Within r²SCAN+U, a Cr1 Mo1 O6 Ti1(100) slab (space group P4_2nm) (terminated by 3 O over CrTiMo, from the bulk band edges) is found to have a surface EA of 5.70 eV.
Within r²SCAN+U, C1 O4 Pu1 (space group P6_3/mmc) is found to have a net magnetic moment μ of 0.00 μB/atom.
The (11-20) surface of Ru2PtNi (space group R3m) (6.7 Å film) was studied in SOGGA, where its electronic DOS in a window of about ±0.2 eV centered on the Fermi energy equals 1.455 states/eV per atom.
Au1 F1 Ra1 Se1 (space group P4/nmm) (-1% equibiaxial strain in (110)) was studied in PET-MAD-S 1.6 (machine-learned potential), where its softest optical mode frequency at q = 0 (negative if unstable) equals -56.06 cm⁻¹.
Within HSE06, YPdZn4 (space group R3m) is found to have a formation enthalpy of -0.45 eV/atom.
C3 Cs1 N3 O1 (space group P2_1/c) was studied in r²SCAN, where its dE_g/dP equals -112 meV/GPa, its computed band gap volume deformation potential equals 1.08 eV, its computed V(∂Eg^dir/∂V) equals 0.93 eV and its K equals 9.7 GPa.
Within r²SCAN, CaIr5Si3 (space group Pnma) is found to have a volume of 15.2 Å3/atom.
Within r²SCAN with spin–orbit coupling, Fr2LiCrF6 (space group P-3m1) is found to have an orbital moment of Cr for c-axis magnetisation of -0.024 μ_B and a Cr orbital moment for magnetization along the a axis of -0.025 μ_B.
Within r²SCAN, Ge1 Ir5 Sc2 (space group Pbam) is found to have an avg. Im ε_inter for λ from 800 to 2500 nm of 44.
Within PBEsol, Cu3ClI2 (space group Imm2) is found to have an average electron effective mass of 0.16 m0.
Within r²SCAN, As1 Ba2 (space group R-3m) is found to have a volume of 51.9 Å3/atom. As measured, As1 Ba2 (I4/mmm) has a volume of 38.07 Å³/atom (diffraction).
Within r²SCAN, Al4 Fe2 Rh1 (space group P2/m) is found to have a G of 82.8 GPa, a tensile modulus of 206 GPa, a ν of 0.24, a crystal density of 5.42 g/cc, a K of 132 GPa and an AU of 0.41.
Within DD-RSH-CAM, gallium on the beryllium site in zinc-blende beryllium telluride (remark: further charges may be stable) is found to have a (+/−) defect level above the top of the valence band of 2.34 eV and a (+/−) defect level below the bottom of the conduction band of 0.61 eV.
Within r²SCAN+rVV10, K3Bi2NpS6 (space group C2/m) is found to have a NN Np–S separation of 2.83 angstrom, a NN Bi–S separation of 2.85 angstrom and a NN K–S separation of 3.17 angstrom.
C8H24N6NiO4 (space group P-1) was studied in r²SCAN+rVV10, where its electric field gradient Vzz at Ni equals -4.45 ×10²¹ V/m², its asymmetry parameter η of the Ni EFG tensor equals 0.06, its magnitude of the Ni quadrupole coupling constant equals 17.4 MHz and its position of the highest-frequency peak in the nickel NQR spectrum equals 8.73 MHz.
Within r²SCAN, As3 Ni4 S4 Se1 (space group R3) is found to have a mean Bader charge on nickel atoms of 0.47 e, a mean Bader charge on arsenic atoms of 0.22 e, a mean Bader charge on selenium atoms of -0.14 e and a mean Bader charge on sulfur atoms of -0.60 e.